DFT results

- LuB₂C₂ (space group P4/mbm): r²SCAN density 7.535 g/cm^3, mean nearest-neighbor separation 1.736 Å, lattice constant a 5.307 Å, unit-cell edge length c 3.453 Å, mean Lu-site bond distance (CN = 16) 2.661 Å; vs experimental value: a = 5.321, c = 3.447 Å (neutron powder diffraction)